First-principles data

Q: What does r2SCAN meta-GGA give for Sr(AsF$_{6}$)$_{2}$ (Pm$\bar{3}$m)?
A: The r2SCAN-calculated gap in the absence of spin-orbit effects is 5.78 eV.

Q: What does r2SCAN meta-GGA give for C$_{18}$H$_{34}$B$_{2}$FeN$_{2}$ (P$\bar{1}$)?
A: The r2SCAN-calculated gap in the absence of spin-orbit effects is 3.13 eV.

Task: estimate the r2SCAN meta-GGA result for BaV2O4(SeO3)2·H2O (P21/c).
Answer: r2SCAN-calculated gap in the absence of spin-orbit effects 1.68 eV

Q: What does r2SCAN meta-GGA give for Rb$_{2}$CaH$_{2}$Cl$_{2}$ (I4/mmm)?
A: The r2SCAN-calculated gap in the absence of spin-orbit effects is 4.28 eV.

Task: estimate the r2SCAN meta-GGA result for C$_{6}$H$_{5}$Cl$_{3}$KNO$_{5}$Ru (P$\bar{1}$).
Answer: r2SCAN-calculated gap in the absence of spin-orbit effects 2.26 eV

Q: What does r2SCAN meta-GGA give for Sr$_{2}$ZnSbAs (P2$_{1}$/m)?
A: The r2SCAN-calculated gap in the absence of spin-orbit effects is 0.65 eV.

Task: estimate the r2SCAN meta-GGA result for RbGaBr$_{3}$ (P2$_{1}$/c).
Answer: r2SCAN-calculated gap in the absence of spin-orbit effects 3.73 eV

Task: estimate the r2SCAN meta-GGA result for BaSrTiO4 (I4mm).
Answer: r2SCAN-calculated gap in the absence of spin-orbit effects 2.34 eV

Q: What does r2SCAN meta-GGA give for CdThBr$_{6}$ (R$\bar{3}$)?
A: The r2SCAN-calculated gap in the absence of spin-orbit effects is 3.52 eV.

Task: estimate the r2SCAN meta-GGA result for C$_{7}$H$_{8}$BrNO$_{2}$ (P2$_{1}$/c).
Answer: r2SCAN-calculated gap in the absence of spin-orbit effects 3.07 eV

Task: estimate the r2SCAN meta-GGA result for YZnInTe$_{3}$ (Cmcm).
Answer: r2SCAN-calculated gap in the absence of spin-orbit effects 1.17 eV

In the lab, AsS (α-realgar, P21/c) shows a band gap of 2.4 eV.
Q: What does r2SCAN meta-GGA give for AsS (P212121)?
A: The r2SCAN-calculated gap in the absence of spin-orbit effects is 1.88 eV.

Task: estimate the r2SCAN meta-GGA result for Al$_{2}$(HPO$_{3}$)$_{3}$·4H$_{2}$O (P2$_{1}$).
Answer: r2SCAN-calculated gap in the absence of spin-orbit effects 6.65 eV

Task: estimate the r2SCAN meta-GGA result for AuInS$_{2}$ (I$\bar{4}$2m).
Answer: r2SCAN-calculated gap in the absence of spin-orbit effects 2.26 eV

Q: What does r2SCAN meta-GGA give for Na$_{3}$Tl(PO$_{4}$)$_{2}$ (C2/m)?
A: The r2SCAN-calculated gap in the absence of spin-orbit effects is 2.50 eV.

Q: What does r2SCAN meta-GGA give for C$_{16}$H$_{9}$MnO$_{6}$ (P$\bar{1}$)?
A: The r2SCAN-calculated gap in the absence of spin-orbit effects is 2.53 eV.

Task: estimate the r2SCAN meta-GGA result for Li$_{2}$Tl$_{2}$SeS$_{3}$ (C2).
Answer: r2SCAN-calculated gap in the absence of spin-orbit effects 1.42 eV

Task: estimate the r2SCAN meta-GGA result for Ca(BC4N4)2·3H2O (P-1).
Answer: r2SCAN-calculated gap in the absence of spin-orbit effects 5.85 eV

As measured, GaP (F-43m) has a band gap of 2.24 eV (p-type).
Task: estimate the r2SCAN meta-GGA result for zinc-blende GaP (F$\bar{4}$3m).
Answer: r2SCAN-calculated gap in the absence of spin-orbit effects 1.84 eV

When Ba0.2Sr0.8TiO3 (alloy, Pm-3m) is measured, the smallest direct gap is 3.63 eV (film, optical transmission).
Q: What does r2SCAN meta-GGA give for BaSr$_{4}$Ti$_{5}$O$_{15}$ (P4/mmm)?
A: The r2SCAN-calculated gap in the absence of spin-orbit effects is 2.23 eV.

Measurements on Bi2Te3 (phase not stated) find a band gap of 0.13 eV (single crystal, 298 K, indirect, from absorption edge shape, optical transmission).
Task: estimate the r2SCAN meta-GGA result for Bi2Te3 (R-3c).
Answer: r2SCAN-calculated gap in the absence of spin-orbit effects 0.63 eV

Task: estimate the r2SCAN meta-GGA result for K$_{2}$ZrTiO$_{5}$ (Cmc2$_{1}$).
Answer: r2SCAN-calculated gap in the absence of spin-orbit effects 4.05 eV

Task: estimate the r2SCAN meta-GGA result for K2SnI2Br2 (C2/m).
Answer: r2SCAN-calculated gap in the absence of spin-orbit effects 2.43 eV

Q: What does r2SCAN meta-GGA give for TlAgSe (Pnma)?
A: The r2SCAN-calculated gap in the absence of spin-orbit effects is 0.91 eV.